Formula  Symmetry  Case  Method  Volume [Å³/atom]  measured
NbVSi  Pnma, No. 62  -  r²SCAN  14.6  -
MnSiO$_{3}$  P2$_{1}$/c, No. 14  -  r2SCAN+U  11.5  volume 11.39 Å³/atom (diffraction)
BaPtAuBi$_{2}$  P2$_{1}$/m, No. 11  -  r2SCAN+rVV10  27.0  -
ZrGa2Al  P4/mmm  -  PET-MAD-S 1.6 (machine-learned potential)  17.1  -
Ba$_{2}$TaO$_{5}$  P$\bar{1}$, No. 2  -  r²SCAN  15.6  -
Dy2S3  Pnma  -  r2SCAN+D3  21.1  volume 21.40 Å³/atom (diffraction)
K2AlInSb2  Cm  -  r²SCAN  34.7  -
gamma-Ca$_{2}$SiO$_{4}$  -  -  r²SCAN  13.7  volume 13.72 Å³/atom (diffraction)
Mg$_{2}$SnCdSe$_{4}$  C2/m, No. 12  -1.5% biaxial strain in the (010) plane  GGA-PBEsol  22.0  -
LiN$_{2}$HO$_{6}$  C2/c, No. 15  -  r²SCAN  10.9  -
SnIrS$_{3}$  P2$_{1}$/m, No. 11  -  r2SCAN+rVV10  20.1  -
CrNi$_{6}$In  P4/mmm, No. 123  -  r²SCAN  11.8  -